DFT results

compound  symmetry  method  atomic volume [Å^3/atom]  measured
Cu8Ge8O7N8S  Cm  r2SCANh  13.5  -
MoTiZn2N4  I4/mmm, tetragonal  DFT (r2SCAN)  9.8  -
Li2B2S5  Cmcm  DFT (r2SCAN)  19.8  volume = 19.45 Å³/atom (diffraction)
Al2Pd7Sr3  R-3m, rhombohedral  DFT (r2SCAN)  19.5  -
AuNaCaGeS4  C2, monoclinic  DFT (PBEsol)  22.9  -
SnIn  Pm-3m, cubic  DFT (r2SCAN)  27.0  -
ReV3  Fm-3m, cubic  DFT (r2SCAN)  13.5  -
SnZnAg2O4  P2/c, monoclinic  hybrid DFT (HSE06)  13.6  -